- CsFeO2 (I-42d): PBE largest atomic magnetic moment 3.18 Bohr magnetons, net magnetization 0.00 T, min(E_non-FM) − E_FM -676 meV per magnetic atom; vs experimental value: CsFeO2 (Pbca): ordered moment = 3.9 μB (for Fe, neutron powder diffraction)
- VScBO4 (Pnma): r²SCAN largest atomic magnetic moment 2.09 Bohr magnetons, net magnetization 0.00 T, min(E_non-FM) − E_FM -21 meV per magnetic atom
- CoFeP (F-43m): r²SCAN largest atomic magnetic moment 3.00 Bohr magnetons, net magnetization 1.23 T, magnitude of the spin polarization at the Fermi level 100 %, min(E_non-FM) − E_FM 126 meV per magnetic atom
- FeCsSe2 (Immm): r2SCAN+rVV10 largest atomic magnetic moment 3.33 Bohr magnetons, net magnetization 0.00 T, min(E_non-FM) − E_FM -541 meV per magnetic atom
- Ni3La4O9 (Immm): r2SCAN+U largest atomic magnetic moment 1.58 Bohr magnetons
- W2MoMnB4 (Pmm2): r²SCAN largest atomic magnetic moment 2.52 Bohr magnetons, net magnetization 0.39 T, magnitude of the spin polarization at the Fermi level 11 %, min(E_non-FM) − E_FM 8 meV per magnetic atom
- CoCrO2(OH)2 (Fdd2): r2SCAN+U largest atomic magnetic moment 2.39 Bohr magnetons, net magnetization 0.59 T, min(E_non-FM) − E_FM 6 meV per magnetic atom
- FeCl2 (I-42d): r2SCAN+U largest atomic magnetic moment 3.50 Bohr magnetons, net magnetization 0.00 T, min(E_non-FM) − E_FM -25.9 meV per magnetic atom; vs experimental value: FeCl2 (phase not stated): saturation magnetisation = 0.758 T (single crystal, along c, 1.3 K, field-induced saturation of a metamagnet); FeCl2 (rhombohedral, R-3m): ordered moment = 4.5 μB (for Fe, neutron diffraction)
- Cu(NO3)2 (P21/c): r²SCAN largest atomic magnetic moment 0.64 Bohr magnetons, net magnetization 0.00 T, min(E_non-FM) − E_FM -34 meV per magnetic atom
- MnMoGe (F-43m): r²SCAN largest atomic magnetic moment 1.83 Bohr magnetons, net magnetization 0.25 T, magnitude of the spin polarization at the Fermi level 100 %
- FeGeSb2 (I-42d): r²SCAN largest atomic magnetic moment 3.09 Bohr magnetons, net magnetization 0.00 T, magnitude of the spin polarization at the Fermi level 0.0 %, min(E_non-FM) − E_FM -158.4 meV per magnetic atom
- CuICl (P21/c): r2SCAN+rVV10 largest atomic magnetic moment 0.44 Bohr magnetons, net magnetization 0.00 T, min(E_non-FM) − E_FM -30 meV per magnetic atom
- Ni3Cu2O8 (R-3m): r2SCAN+U (remark: the magnetic order is undecided) largest atomic magnetic moment 0.57 Bohr magnetons, net magnetization 0.10 T, magnitude of the spin polarization at the Fermi level 35 %
- K6MnSe4 (P63mc): r2SCAN+rVV10 largest atomic magnetic moment 4.29 Bohr magnetons, net magnetization 0.00 T, min(E_non-FM) − E_FM -2 meV per magnetic atom
- RuGdSi (P4/nmm): r²SCAN largest atomic magnetic moment 7.23 Bohr magnetons, net magnetization 1.53 T, magnitude of the spin polarization at the Fermi level 2 %, min(E_non-FM) − E_FM 25 meV per magnetic atom; vs experimental value: saturation moment per atom = 2.133 μB (magnetization)
- NiCsF4 (P4/mbm): r2SCAN+U (remark: the magnetic order is undecided) largest atomic magnetic moment 1.02 Bohr magnetons, net magnetization 0.12 T, min(E_non-FM) − E_FM 0.4 meV per magnetic atom
- Co7Fe5Si8 (Pm): r²SCAN largest atomic magnetic moment 2.99 Bohr magnetons, net magnetization 0.83 T, magnitude of the spin polarization at the Fermi level 99 %, min(E_non-FM) − E_FM 8 meV per magnetic atom
- Co10Ge3O16 (R-3m): r²SCAN (remark: the magnetic order is undecided) largest atomic magnetic moment 2.55 Bohr magnetons, net magnetization 0.48 T, min(E_non-FM) − E_FM -50 meV per magnetic atom
- Mn2(SO4)3 (C2): r2SCAN+U (remark: the magnetic order is undecided) largest atomic magnetic moment 3.34 Bohr magnetons, net magnetization 0.45 T, min(E_non-FM) − E_FM 0.0 meV per magnetic atom
- La5Sb3As (P6_3/mcm): r²SCAN largest atomic magnetic moment 0.39 Bohr magnetons, net magnetization 0.10 T, magnitude of the spin polarization at the Fermi level 8 %, min(E_non-FM) − E_FM 15 meV per magnetic atom
- MoCu3O6 (P-1): r²SCAN (remark: the magnetic order is undecided) largest atomic magnetic moment 0.58 Bohr magnetons, net magnetization 0.10 T
- alpha-V2CoO6: r2SCAN+U (remark: the magnetic order is undecided) largest atomic magnetic moment 2.57 Bohr magnetons, net magnetization 0.00 T, min(E_non-FM) − E_FM 0.0 meV per magnetic atom; vs experimental value: ordered moment = 4.77 μB (for Co, including a large orbital part, at 4 K, by neutron diffraction, on a powder), saturation moment per atom = 0.5 μB (powder, in a saturating field, 2 K, SQUID-VSM)
- Cs3FeO4 (I222): r2SCAN+U (remark: the magnetic order is undecided) largest atomic magnetic moment 2.31 Bohr magnetons, net magnetization 0.00 T, min(E_non-FM) − E_FM -2 meV per magnetic atom
- CoY2NaO6 (P2_1/c): PBE largest atomic magnetic moment 1.23 Bohr magnetons, net magnetization 0.20 T, magnitude of the spin polarization at the Fermi level 100 %, min(E_non-FM) − E_FM 25.3 meV per magnetic atom
- IrGd (Fm-3m): r²SCAN largest atomic magnetic moment 6.99 Bohr magnetons, net magnetization 1.77 T, magnitude of the spin polarization at the Fermi level 46 %, min(E_non-FM) − E_FM 2 meV per magnetic atom
- Cr2Sc3Si3 (Cmcm): r²SCAN largest atomic magnetic moment 2.86 Bohr magnetons, net magnetization 0.00 T, magnitude of the spin polarization at the Fermi level 0.0 %, min(E_non-FM) − E_FM -96 meV per magnetic atom
- Ti2VRh3As3 (I-4m2): PBE largest atomic magnetic moment 1.07 Bohr magnetons, net magnetization 0.08 T, magnitude of the spin polarization at the Fermi level 100 %, min(E_non-FM) − E_FM 1 meV per magnetic atom
- InMgGd (P6_3/mmc): r²SCAN (remark: the magnetic order is undecided) largest atomic magnetic moment 7.37 Bohr magnetons, net magnetization 1.17 T, magnitude of the spin polarization at the Fermi level 15 %, min(E_non-FM) − E_FM 1 meV per magnetic atom
- Mn3OF4 (C2/c): r2SCAN+U largest atomic magnetic moment 4.16 Bohr magnetons, net magnetization 0.00 T, min(E_non-FM) − E_FM -44 meV per magnetic atom
- Fe6AlSi (P4/mmm): r²SCAN largest atomic magnetic moment 2.71 Bohr magnetons, net magnetization 1.79 T, magnitude of the spin polarization at the Fermi level 41 %, min(E_non-FM) − E_FM 55 meV per magnetic atom; vs experimental value: Fe3Al0.5Si0.5 (alloy, Fm-3m): saturation moment per atom = 1.18 μB (spontaneous magnetisation at 300 K, vibrating sample magnetometer)
- Mn4Rh3Te4 (P-43m): r2SCAN+rVV10 largest atomic magnetic moment 4.13 Bohr magnetons, net magnetization 0.90 T, magnitude of the spin polarization at the Fermi level 81 %, min(E_non-FM) − E_FM 35 meV per magnetic atom
- Co3ScB2 (P6/mmm): r²SCAN largest atomic magnetic moment 0.54 Bohr magnetons, net magnetization 0.05 T, magnitude of the spin polarization at the Fermi level 3 %